{"formula": "BiMg2AlO6", "sg": "R3", "xc": "r2SCAN + SOC", "r2SCAN-calculated gap including spin-orbit effects [eV]": 2.15}
{"formula": "alpha-LiGaO2", "sg": "R-3m", "xc": "r2SCAN + SOC", "r2SCAN-calculated gap including spin-orbit effects [eV]": 4.88, "experimental value": "LiGaO2 (Pna21): band gap 5.6 eV (powder, optical band gap)"}
{"formula": "lanthanum oxycarbonate", "sg": "Cmcm", "xc": "r2SCAN + SOC", "r2SCAN-calculated gap including spin-orbit effects [eV]": 4.31}
{"formula": "C17H13BrClNO", "sg": "P-1", "xc": "r2SCAN + SOC", "r2SCAN-calculated gap including spin-orbit effects [eV]": 2.84}
{"formula": "LiGa(NH2)4", "sg": "P21", "xc": "r2SCAN + SOC", "r2SCAN-calculated gap including spin-orbit effects [eV]": 3.59}
{"formula": "Rb2SiS4", "sg": "C2/m", "xc": "r2SCAN + SOC", "r2SCAN-calculated gap including spin-orbit effects [eV]": 2.83}
{"formula": "ordered Cs0.5K0.5CdAs", "sg": "P4mm", "xc": "r2SCAN + SOC", "r2SCAN-calculated gap including spin-orbit effects [eV]": 0.57}
{"formula": "RbPbBr2Cl", "sg": "I4/mcm", "xc": "r2SCAN + SOC", "r2SCAN-calculated gap including spin-orbit effects [eV]": 1.40}
{"formula": "Cu2HgGeSe2S2", "sg": "Fmm2", "xc": "r2SCAN + SOC", "r2SCAN-calculated gap including spin-orbit effects [eV]": 0.19}
{"formula": "sodium gallium arsenide (NaGaAs)", "sg": "C2/m", "xc": "r2SCAN + SOC", "r2SCAN-calculated gap including spin-orbit effects [eV]": 0.45}
{"formula": "RhAt3", "sg": "C2/m", "xc": "r2SCAN + SOC", "r2SCAN-calculated gap including spin-orbit effects [eV]": 0.00}
{"formula": "APP-II (NH4PO3)", "xc": "r2SCAN + SOC", "r2SCAN-calculated gap including spin-orbit effects [eV]": 6.18}
{"formula": "lithium thallium tin sulfide (LiTlSnS2)", "sg": "C2/m", "xc": "r2SCAN + SOC", "r2SCAN-calculated gap including spin-orbit effects [eV]": 0.58}
{"formula": "C17H14NOP", "sg": "P-1", "xc": "r2SCAN + SOC", "r2SCAN-calculated gap including spin-orbit effects [eV]": 2.88}
{"formula": "cesium potassium copper phosphide (Cs2KCu3P2)", "sg": "R-3m", "xc": "r2SCAN + SOC", "r2SCAN-calculated gap including spin-orbit effects [eV]": 1.51}
{"formula": "C22H26Cd2N8O18", "sg": "P-1", "xc": "r2SCAN + SOC", "r2SCAN-calculated gap including spin-orbit effects [eV]": 2.45}
{"formula": "lanthanum tungsten boride (LaWB4)", "sg": "Pbam", "xc": "r2SCAN + SOC", "r2SCAN-calculated gap including spin-orbit effects [eV]": 0.33}
{"formula": "NaBaSc(BO3)2", "sg": "R-3", "xc": "r2SCAN + SOC", "r2SCAN-calculated gap including spin-orbit effects [eV]": 4.63}
{"formula": "CsNaLaCl5", "sg": "C2/c", "xc": "r2SCAN + SOC", "r2SCAN-calculated gap including spin-orbit effects [eV]": 5.04}
{"formula": "SrSb2B4O12", "sg": "C2/c", "xc": "r2SCAN + SOC", "r2SCAN-calculated gap including spin-orbit effects [eV]": 4.30}
{"formula": "C18H17N3OS", "sg": "P-1", "xc": "r2SCAN + SOC", "r2SCAN-calculated gap including spin-orbit effects [eV]": 2.91}
{"formula": "CsKHgBr4", "sg": "P21/m", "xc": "r2SCAN + SOC", "r2SCAN-calculated gap including spin-orbit effects [eV]": 2.71}
{"formula": "CsNiPS4", "sg": "I4/mcm", "xc": "r2SCAN + SOC", "r2SCAN-calculated gap including spin-orbit effects [eV]": 1.24}
{"formula": "BiGa2Al(BO3)4", "sg": "C2", "xc": "r2SCAN + SOC", "r2SCAN-calculated gap including spin-orbit effects [eV]": 3.55}
{"formula": "lanthanum fluorosulfide", "sg": "P63/mmc", "xc": "r2SCAN + SOC", "r2SCAN-calculated gap including spin-orbit effects [eV]": 2.32, "experimental value": "LaSF (P4/nmm): optical gap 2.8 eV (at an unstated temperature)"}
{"formula": "TlCaSCl", "sg": "R3m", "xc": "r2SCAN + SOC", "r2SCAN-calculated gap including spin-orbit effects [eV]": 2.72}
{"formula": "rubidium cadmium indium phosphide (RbCdInP2)", "sg": "C2/m", "xc": "r2SCAN + SOC", "r2SCAN-calculated gap including spin-orbit effects [eV]": 0.88}
{"formula": "ordered Cs1.5Rb0.5CdGe", "sg": "Pm", "xc": "r2SCAN + SOC", "r2SCAN-calculated gap including spin-orbit effects [eV]": 0.44}
{"formula": "barium yttrium silver oxide (BaYAgO3)", "sg": "P21/m", "xc": "r2SCAN + SOC", "r2SCAN-calculated gap including spin-orbit effects [eV]": 2.66}
{"formula": "Rb2AsH", "sg": "Cmcm", "xc": "r2SCAN + SOC", "r2SCAN-calculated gap including spin-orbit effects [eV]": 1.25}
{"formula": "Fr2SeBr6", "sg": "Fm-3m", "xc": "r2SCAN + SOC", "r2SCAN-calculated gap including spin-orbit effects [eV]": 1.96}
{"formula": "C16H18N2O9", "sg": "P1", "xc": "r2SCAN + SOC", "r2SCAN-calculated gap including spin-orbit effects [eV]": 2.91}